Computed values

We ran r²SCAN+rVV10 on Ni3Ga5GeSe12 (Cm) and found that its theoretical density is 5.39 g/cm³, its energy above the convex hull of competing phases is 43 meV atom⁻¹ and its crystal binding energy relative to isolated atoms is 3.68 eV/atom.

When Fm-3m NdTe(100) on R-3m Ti8C5(01-12) is calculated with r²SCAN+rVV10, the shortest interatomic distance across the interface is 2.60 Å.

When Zr3Pt3As4 (I-43d) is calculated with r2SCAN, the dE_g/dP is 8.2 meV/GPa, the theoretical derivative of the band gap with respect to ln V is -1.25 eV, the theoretical slope of the minimum direct gap vs. ln(V/V0) is -0.99 eV and the bulk modulus is 154 GPa.

When FeRh2Cu2 (R-3m) is calculated with r²SCAN + SOC, the orbital moment μL of Cu for spins parallel to the c axis is 0.005 μB.

When free carriers (electrons) in CdAl4Sb4S (R3m) is calculated with HSE06 + SOC, the maximum S²σ/τ at 300 K for abs(S) ≥ 100 μV/K is 1.7 ×10¹⁰ W/(m K² s) and the maximum S²σ/τ at 600 K for abs(S) ≥ 100 μV/K is 4.3 ×10¹⁰ W/(m K² s).

When C16H16CaO5S (Cmc21) is calculated with r²SCAN+rVV10, the absolute value of the nuclear quadrupole coupling constant of sulfur is 34.2 MHz and the highest pure quadrupole resonance frequency of sulfur is 17.6 MHz.

When strontium nitride bromide (R-3m) is calculated with r2SCAN, the C11 is 96.3 GPa, the C12 is 30.8 GPa, the C13 is 26.6 GPa, the C33 is 91.3 GPa, the C44 is 28.8 GPa and the C14 is 6.5 GPa.

We ran r2SCAN on the AuGe2Si21O48 (11-1) surface (C2) (remark: may be polar) and found that its γ_surf is 1.4 J m⁻².

We ran r²SCAN+rVV10 on C10H14AgNO6S (P21) and found that its E above hull is 179 meV atom⁻¹, its crystal binding energy relative to isolated atoms is 4.63 eV/atom and its theoretical density is 2.08 g/cm³.

When Eu2Zn7Al (P-4m2) is calculated with r2SCAN, the theoretical energy gap is 0.0 eV.

We ran HSE06 on silicon(IV) oxide (C2/c) and found that its theoretical energy gap is 7.6 eV. In experiments on SiO2 (phase not stated), the band gap is 9.0 eV (indirect).

When the TeO2 (100) (paratellurite structure)/CuAu (101) interface is calculated with r²SCAN+rVV10, the interfacial separation is 2.52 Å.

When a sulfur-on-tungsten antisite (SW) in WMoS4 (P-6m2) is calculated with r²SCAN+rVV10 with HSE06 band edges, the ZPL energy for hole capture by the -1 charge state is 0.92 eV, the lattice relaxation energy for hole capture by the -1 charge state is 0.03 eV, the peak emission energy Eem for hole capture at charge -1 (if radiative) is 0.89 eV and the PL FWHM (300 K, hole capture, initial charge -1) is 0.09 eV.

We ran HSE06 on Ti3TeO8 (P1) and found that its theoretical Eg^dir is 4.83 eV, its theoretical Eg^SOC is 4.72 eV and its theoretical Eg^dir (with SOC) is 4.78 eV.

When Sn2GeSTe2 (P3m1) (at a pressure of 4 GPa) is calculated with HSEsol, the theoretical lowest direct bandgap is 0.279 eV.

We ran r2SCAN on SrCa2ZnF8 (P2/m) (remark: elastically unstable) and found that its C46 is 10.9 GPa.

When LiBa2Fe2N3 (C2/c) is calculated with r2SCAN, the E above hull is 0.0 meV atom⁻¹, the crystal binding energy relative to isolated atoms is 4.32 eV/atom and the theoretical density is 5.27 g/cm³.

When Ti3NbMn2 (P4/mmm) is calculated with r2SCAN, the imaginary dielectric function ε2 (interband only) at 3 eV is 24 and the imaginary dielectric function ε2 (interband only) at 5 eV is 11.

We ran HISS on RbPb2Br5 (I4/mcm) (geometry optimized at the r²SCAN+rVV10 level) and found that its theoretical Eg^dir is 4.28 eV. Experimentally, RbPb2Br5 (I4/mcm) has an optical gap of 3.51 eV (tetragonal layered, powder, optical absorption spectroscopy).

We ran r²SCAN+rVV10 with HSE06 band edges on a phosphorus self-interstitial (P(i)) in CuPt-ordered In2AsP (in the growth limit that most favours this defect) and found that its midgap formation energy is 2.86 eV.

We ran r²SCAN + SOC on Ti2CoNiPt2Al2 (P-4m2) and found that its orbital moment per Ti atom (M ∥ a) is 0.008 μB.

We ran r²SCAN with HSE06 band edges on substitutional selenium (SeGe) in diamond-cubic germanium (remark: further charges may be stable) and found that its PL FWHM (300 K, hole capture, initial charge 0) is 0.18 eV.

When Nd3GaO6 (Cmc21) is calculated with r2SCAN (remark: 4f levels left out), the theoretical Eg^dir is 4.46 eV.

We ran r²SCAN+U+rVV10 shifted to the HSE06 gap on TlNiIrCl6 (P312) and found that its energy at which direct absorption first reaches 1 per micrometre is 3.42 eV, its theoretical blueshift of the absorption onset from the bandgap is 0.08 eV, its energy at which direct absorption first reaches 10 per micrometre is 3.65 eV, its α at 589 nm (direct transitions only) is 0.00 per μm and its limiting efficiency of a 0.5-micrometre-thick solar cell based on the direct absorption spectrum is 1.6 %.

We ran PET-OMat-S (machine-learned potential) on SnPbSSe (Pmmn) and found that its ΔEf is -0.5 eV/atom.

We ran r2SCAN on Ga2GeS (I-42d) and found that its NLO coefficient d_powder is 88.4 pm/V, its largest second-harmonic generation d coefficient for all-parallel polarisations is 121 pm/V and its nonlinear optical Miller delta δM is 0.086 pm/V.

We ran r²SCAN+rVV10 on a-Si0.59N0.41 (2.867 g/cm3) (remark: a learned potential made the glass; this method failed its lab check; its conductivities tend to be low) and found that its thermal conductivity (Allen-Feldman, 100 K) is 0.471 W/m·K, its thermal conductivity (Allen-Feldman, 150 K) is 0.710 W/m·K, its thermal conductivity (Allen-Feldman, 200 K) is 0.873 W/m·K, its thermal conductivity (Allen-Feldman, 250 K) is 0.982 W/m·K, its thermal conductivity (Allen-Feldman, 400 K) is 1.15 W/m·K and its thermal conductivity (Allen-Feldman, 500 K) is 1.20 W/m·K.

We ran r²SCAN+D3(BJ) on a sheet of Hf4ZrSe8Te2 (Cm) (2 layers) and found that its cleavage energy is 0.4 J m⁻².

When BaSnO2 (Pmmn) (in the SrSnO2 lattice) is calculated with HSE06, the theoretical energy gap is 1.9 eV.

When Ca3Cr3(AsO4)4 (P21/c) is calculated with r²SCAN+U, the average partial charge on calcium by Bader partitioning is 1.67 e, the average partial charge on chromium by Bader partitioning is 1.50 e, the average partial charge on arsenic by Bader partitioning is 2.81 e and the average partial charge on oxygen by Bader partitioning is -1.30 e.

We ran PBEsol+DMFT on sodium manganese(III) oxide (P2/c) and found that its largest long-lived d-shell local moment in the paramagnetic state is 3.887 μB and its largest equal-time local magnetic moment of any d shell is 3.967 μB.

We ran r2SCAN on La3Pd4Ga2 (C2/m) and found that its spectral reflectance R(λ) at 450 nm is 44 %, its spectral reflectance R(λ) at 550 nm is 46 %, its spectral reflectance R(λ) at 633 nm is 53 % and its spectral reflectance R(λ) at 650 nm is 55 %.